At the r2SCAN level, Co4HfSc in F-43m shows a cell volume per atom of 13.0 Å^3/atom.
At the r2SCAN level, IrIn6O12 in R-3 shows a cell volume per atom of 12.2 Å^3/atom.
At the r2SCAN level, Zr3CoZn in Cmcm shows a cell volume per atom of 18.8 Å^3/atom.
Experimentally, PdGa2I8 (C2/m) has a volume of 39.67 Å³/atom (diffraction). According to r²SCAN+rVV10, PdGa2I8 in C2/m has a cell volume per atom of 39.0 Å^3/atom.